Compound & Symmetry & Case & Method & Volume [Å³ per atom] & measured \\
\hline
KYbS₂ & R3̄m, #166 & - & DFT-r2SCAN & 25 & volume = 24.70 Å³/atom (301 K, diffraction) \\
Sr₅Bi₂OTe & P4/mmm, #123 & at 4.5 GPa & DFT-r2SCAN & 31 & - \\
La₂Pt₄InGe₃ & P4̄m2, #115 & - & DFT-r2SCAN & 20 & - \\
La₂YO₃ & P3̄m1, #164 & - & DFT-r2SCAN & 16 & - \\
Y₃NiB₇ & Cmcm, #63 & - & DFT-r2SCAN & 12 & - \\
ZnSbI & Cmcm, #63 & - & HSE06+D3(BJ) & 32 & - \\
Fr₄ZnP₂ & R3̄m, #166 & - & DFT-r2SCAN & 45 & - \\
AgGaO₂ & I4̄2d, #122 & -1.2% uniaxial strain along [110] & DFT-PBEsol & 13 & unstrained AgGaO2 (Pna21): volume = 13.59 Å³/atom (293 K, diffraction) \\